Simulation summary

Na3POS3 (space group R3m), compare: structure
functional: RPBE
volume calculated with the RPBE functional: 21.28 Å³ per atom
E_form (GGA-RPBE): -1.146 eV atom⁻¹
experiment: Na3POS3 (Cmc21): volume 20.36 Å³/atom (diffraction)